Simulation summary

According to DFT-r2SCAN, potassium platinum silicide (KPt$_2$Si) (space group No. 164) has a mean atomic volume of 24.1 A^3/atom.
At the DFT-HSE06 level, cesium actinium molybdenum oxide (CsAcMo$_2$O$_8$) (space group No. 164) shows a mean atomic volume of 23.3 A^3/atom.
At the PET-OMAD-S (machine-learned potential) level, CSi$_7$ (space group No. 156) shows a mean atomic volume of 17.4 A^3/atom.
According to r²SCAN+rVV10, Li2ZrP2 (space group P-3m1) has a mean atomic volume of 16.9 A^3/atom.
According to DFT-PBEsol, AlBN$_2$ (space group No. 115) has a mean atomic volume of 8.1 A^3/atom.
At the DFT-PBEsol level, strontium calcium oxide (Sr$_3$CaO$_4$) (space group No. 221) shows a mean atomic volume of 16.2 A^3/atom.
According to DFT-PBEsol, KSrCu intermetallic (space group No. 164) has a mean atomic volume of 41.5 A^3/atom.
According to r²SCAN+rVV10, RhTeCl (space group No. 59) has a mean atomic volume of 23.2 A^3/atom.
In experiments on CdSe (P63mc) at ambient pressure, the volume is 28.05 Å³/atom (diffraction). At the DFT-PBEsol level, wurtzite cadmium selenide (space group No. 186) (pressurized to 2 GPa) shows a mean atomic volume of 27.3 A^3/atom.
At the DFT-r2SCAN level, Sr$_2$PdAu intermetallic (space group No. 225) shows a mean atomic volume of 26.6 A^3/atom.
According to r²SCAN+rVV10, tungsten dioxydibromide (space group No. 9) has a mean atomic volume of 22.2 A^3/atom.
According to r²SCAN+rVV10, copper zinc gallium telluride (CuZn$_2$GaTe$_4$) (space group No. 121) has a mean atomic volume of 27.5 A^3/atom.
At the DFT-r2SCAN level, holmium titanium oxide (Ho$_2$TiO$_5$) (space group No. 62) shows a mean atomic volume of 13.2 A^3/atom.
In experiments on KMgF3 (Pm-3m), the volume is 12.67 Å³/atom (diffraction). According to WC, perovskite KMgF3 (space group Pm-3m) has a mean atomic volume of 12.9 A^3/atom.
As measured, AgI (P6mm) has a volume of 34.45 Å³/atom (diffraction). At the r²SCAN+rVV10 level, tetragonal AgI (space group P4/nmm) shows a mean atomic volume of 31.1 A^3/atom.
At the r²SCAN+rVV10 level, CsPdPtSe3 (space group C2/m) shows a mean atomic volume of 27.7 A^3/atom.
In the lab, TaB2 (P6/mmm) at ambient pressure shows a volume of 8.93 Å³/atom (diffraction). According to DFT-PBE, AlB2-type tantalum diboride (space group No. 191) (pressurized to 8 GPa) has a mean atomic volume of 9.0 A^3/atom.
According to r²SCAN+rVV10, Rb$_2$IBr (space group No. 166) has a mean atomic volume of 44.2 A^3/atom.
According to r²SCAN+rVV10, thallium bismuth telluride (TlBi$_2$Te$_2$) (space group No. 166) has a mean atomic volume of 34.4 A^3/atom.
According to DFT-r2SCAN, dicalcium stannide (space group No. 194) has a mean atomic volume of 30.0 A^3/atom.
According to PET-OMat-S (machine-learned potential), Ca2Mg2As2IBr (space group Pmm2) (2 + 2 superlattice) has a mean atomic volume of 35.4 A^3/atom.
Measurements on AgAlS2 (P3m1) find a volume of 18.14 Å³/atom (diffraction). At the r²SCAN+rVV10 level, silver aluminum sulfide (space group No. 160) shows a mean atomic volume of 18.2 A^3/atom.
At the r²SCAN+U level, Ba4Ni3O9 (space group C2) shows a mean atomic volume of 14.3 A^3/atom.
According to DFT-PBEsol, lithium magnesium nitride (space group No. 62) has a mean atomic volume of 10.3 A^3/atom.
In experiments on LiCuO (I4/mmm), the volume is 11.50 Å³/atom (diffraction). According to DFT-HSE06, lithium copper oxide (LiCuO) (space group No. 67) has a mean atomic volume of 10.3 A^3/atom.
At the DFT (LDA) level, rock-salt hafnium carbide (space group No. 225) shows a mean atomic volume of 12.0 A^3/atom.
At the DFT-r2SCAN level, Li$_2$AuZn intermetallic (space group No. 216) shows a mean atomic volume of 14.6 A^3/atom.
According to r²SCAN+rVV10, lithium magnesium zirconium oxide (Li$_2$MgZrO$_4$) (space group No. 119) has a mean atomic volume of 9.8 A^3/atom.
At the DFT-r2SCAN level, lanthanum osmium carbide (LaOsC$_2$) (space group No. 38) shows a mean atomic volume of 15.4 A^3/atom.
At the DFT-r2SCAN level, K$_2$ZnSiO$_4$ (space group No. 82) shows a mean atomic volume of 14.4 A^3/atom.
According to DFT (LDA), niobium ruthenium nickel silicide (NbRuNiSi$_2$) (space group No. 119) has a mean atomic volume of 13.4 A^3/atom.
At the DFT-r2SCAN level, magnesium tantalum oxide (Mg$_3$Ta$_6$O$_{11}$) (space group No. 164) (spin-restricted) shows a mean atomic volume of 11.2 A^3/atom.